Calculated properties

compound & space group & case & measured & theory & average volume per atom [Å³/atom] \\
\hline
Al2S2Se & C2/m & - & - & rVV10 & 22.1 \\
AgInSe₂ & R-3m, rhombohedral & - & AgInSe2 (I-42d): volume = 27.27 Å³/atom (diffraction) & DFT-r2SCAN & 22.6 \\
Ca3BN3 & P4/mmm & - & volume = 14.78 Å³/atom (diffraction) & DFT-HSE06 & 14.7 \\
CoAg & R-3m & at 4 GPa & - & DFT-PBEsol & 13.4 \\
ordered Zr₀.₅Ti₁.₅As & I4mm, tetragonal & - & - & DFT-r2SCAN & 16.9 \\
NbMoSi₂C₄ & P3m1, trigonal & P3m1 order with 40% unlike pairs & - & PET-OMat-S (machine-learned potential) & 12.1 \\
FePt₅ & C2/m, monoclinic & -2% biaxial strain in the (100) plane & - & MEAM (force field) & 14.4 \\
Ba₂MgGa₂As₄ & C2/m, monoclinic & - & - & r2SCAN+rVV10 & 25.4 \\
Ca2ReN3 & C2/c & - & - & DFT-r2SCAN & 14.0 \\
BO & Pnnm, orthorhombic & - & - & DFT-r2SCAN & 10.9 \\
La2GaGe3 & Fmmm & - & - & DFT-r2SCAN & 23.8 \\
Rb₂LaNpO₆ & Fm-3m, cubic & - & - & DFT-r2SCAN & 17.3 \\